Calculated properties

Task: estimate the r²SCAN with HSE06 band edges result for a missing Rh atom in arsenopyrite-type rhodium diantimonide (growth conditions giving the lowest defect formation energy) (remark: further charges may be stable).
Answer: E_form at the VBM (q = 0) 2.53 eV, E_form at the VBM (q = -1) 2.53 eV and E_form at the VBM (q = -2) 2.78 eV

Q: What does r2SCAN meta-GGA give for L12 ScPd3 in Pm-3m?
A: The reflectivity for light of wavelength 450 nm is 72 %, the reflectivity for light of wavelength 550 nm is 59 %, the reflectivity for light of wavelength 633 nm is 52 % and the reflectivity for light of wavelength 650 nm is 51 %.

Task: estimate the r2SCAN meta-GGA result for ordered Ta0.5Nb0.5O2 in C2/m.
Answer: shortest Ta–O distance 1.78 Å and shortest Nb–O distance 2.05 Å

Task: estimate the HSE06 hybrid DFT result for RuRhGa2 in P4/mmm.
Answer: θD^el 450.5 K

Task: estimate the MS2 result for Zr2Ir4SnSi in Amm2 (SL with (m, n) = (1, 1)).
Answer: density of states within about 0.4 eV of the Fermi energy 0.561 states/eV per atom

Task: estimate the r2SCAN meta-GGA result for HfTiGe in I4/mmm.
Answer: EFG Vzz (Hf) -13.8 ×10²¹ V/m², EFG asymmetry parameter η at the Hf site 0.00, unsigned quadrupole coupling constant (QCC) of Hf 1124 MHz, highest Hf NQR frequency 241 MHz, EFG Vzz (Ti) 1.75 ×10²¹ V/m² and EFG asymmetry parameter η at the Ti site 0.30

Q: What does r2SCAN meta-GGA give for Sc3Zr2Al in Cmmm?
A: The ρλ figure of merit along the worst transport axis is 25.2 ×10⁻¹⁶ Ω m² and the spin polarization of the current is 15 %.

Q: What does r²SCANh give for orthorhombic tin selenide in Pnma?
A: The lattice constant a is 11.707 Å, the length of lattice vector b is 4.115 Å and the c is 4.709 Å.
As measured, it has a = 11.5, b = 4.1, c = 4.4 Å (orthorhombic, Pnma setting, powder X-ray diffraction, on the paper's own axes).

Q: What does r2SCAN meta-GGA give for Mg2WMoN4 in P-6m2?
A: The effective mass of electrons in the (001) plane is 0.43 mₑ.

Task: estimate the PBEsol+SOC result for V2GaS4 in Fd-3m (remark: not the ground state).
Answer: computed E_gap 0.00 eV

Q: What does r²SCAN+rVV10 give for a chemically disordered alloy of Pb0.486Sr0.514Te in Fm-3m?
A: The volume is 35.8 Å³ per atom.

Q: What does r²SCAN+rVV10 give for Ba3Rh4Sb4 in Immm?
A: The mass per unit volume is 7.65 g cm⁻³.